Within r²SCAN, γ-TiAl (P4/mmm) (+3% biaxial strain in the (001) plane, other dimensions held) is found to have a minimum optical phonon frequency ω_min at the Γ point (imaginary modes negative) of 262.6 cm^-1, an ab-plane electron-phonon resistivity at 300 K of 17.56 μΩ-cm, a c-axis electron-phonon resistivity at 300 K of 30.00 μΩ-cm, a total EPC strength λ of 0.408 and an electronic MFP λe (T = 300 K) of 5.295 nm. When unstrained TiAl (phase not stated) is measured, the resistivity is 48.5 μΩ cm (fused sample).
B1 LiCl (+1% uniaxial strain along [111]) was studied in r²SCAN (remark: doubtful), where its minimum optical phonon frequency ω_min at the Γ point (imaginary modes negative) equals 191.4 cm^-1.
Within GGA-PBEsol, BaMg2Sb2 (P-3m1) is found to have a minimum optical phonon frequency ω_min at the Γ point (imaginary modes negative) of 69.81 cm^-1, an orientation-averaged phonon thermal conductivity at 300 K of 6.328 W m⁻¹ K⁻¹, a 300 K lattice thermal conductivity (LTC) transverse to the c axis of 6.502 W m⁻¹ K⁻¹, a κph ∥ c at 300 K of 5.979 W m⁻¹ K⁻¹ and an orientation-averaged phonon thermal conductivity at 300 K for isotopically pure material of 6.447 W m⁻¹ K⁻¹.
HgZnTe2 (R3m) was studied in PET-OMAD-S (machine-learned potential), where its minimum optical phonon frequency ω_min at the Γ point (imaginary modes negative) equals 24.51 cm^-1.
Within LAK, ordered InP0.5As0.5 (P-4m2) is found to have a minimum optical phonon frequency ω_min at the Γ point (imaginary modes negative) of 69.99 cm^-1.
Within PET-OMat-S (machine-learned potential), HfTaNb2N4 (P4mm) is found to have a minimum optical phonon frequency ω_min at the Γ point (imaginary modes negative) of 65.23 cm^-1.
CaTi2GeO6 (Fm-3m) was studied in GGA-PBEsol, where its minimum optical phonon frequency ω_min at the Γ point (imaginary modes negative) equals -231.0 cm^-1.
Within GGA-PBEsol, calcite-type ScBO3 (R-3c) is found to have a minimum optical phonon frequency ω_min at the Γ point (imaginary modes negative) of 175.3 cm^-1, an orientation-averaged phonon thermal conductivity at 300 K of 15.15 W m⁻¹ K⁻¹, a 300 K lattice thermal conductivity (LTC) transverse to the c axis of 15.69 W m⁻¹ K⁻¹, a κph ∥ c at 300 K of 14.07 W m⁻¹ K⁻¹ and an orientation-averaged phonon thermal conductivity at 300 K for isotopically pure material of 15.27 W m⁻¹ K⁻¹. Experiment gives ScBO3 (R-3c) a thermal conductivity of 23 W/(m K) (along c, 300 K, absolute steady-state longitudinal heat flow).
ordered Ga0.5Al0.5BN2 (Amm2) (-1% uniaxial strain along [100]) was studied in GGA-PBEsol, where its minimum optical phonon frequency ω_min at the Γ point (imaginary modes negative) equals 196.1 cm^-1, its average ε∞ equals 5.159 and its polarization-averaged long-wavelength refractive index equals 2.271.
Within GGA-PBEsol, InMgBi (P4/nmm) is found to have a minimum optical phonon frequency ω_min at the Γ point (imaginary modes negative) of 40.64 cm^-1.
ordered Mg0.5Zn0.5O (R-3m) (+0.8% uniaxial strain along [1-100]) was studied in rigid-ion Morse (force field), where its minimum optical phonon frequency ω_min at the Γ point (imaginary modes negative) equals 189.2 cm^-1.
Within GGA-PBEsol, Ir2RhPt (I4/mmm) is found to have a minimum optical phonon frequency ω_min at the Γ point (imaginary modes negative) of 133.3 cm^-1, an ab-plane electron-phonon resistivity at 300 K of 7.087 μΩ-cm, a c-axis electron-phonon resistivity at 300 K of 7.333 μΩ-cm, a total EPC strength λ of 0.434 and an electronic MFP λe (T = 300 K) of 6.157 nm.